According to r2SCAN+rVV10, corrected for spin-orbit coupling, HgIn2S4 thiospinel has a theoretical least direct gap of 1.22 eV. Experiment gives HgIn2S4 (Fd-3m) a smallest direct gap of 1.75 eV (optical reflection). At the LAK level, cristobalite-like BPO4 shows a theoretical least direct gap of 8.48 eV. At the HSE06 level, KTaO3 (No. 221) shows a theoretical least direct gap of 4.24 eV, a theoretical band gap with spin-orbit coupling of 3.45 eV, a density of 7.03 g/cm³ and an energy above competing phases of -65 meV/atom. Experiment gives it a smallest direct gap of 4.15 eV (295 K, spectroscopic ellipsometry), a band gap of 3.5 eV (powder, diffuse reflectance) and a density of 7.013 g/cm³ (perovskite type, X-ray cell volume). At the HSE06 level, Na5NbS4Cl2 (Amm2) shows a theoretical least direct gap of 3.23 eV and a theoretical band gap with spin-orbit coupling of 3.20 eV.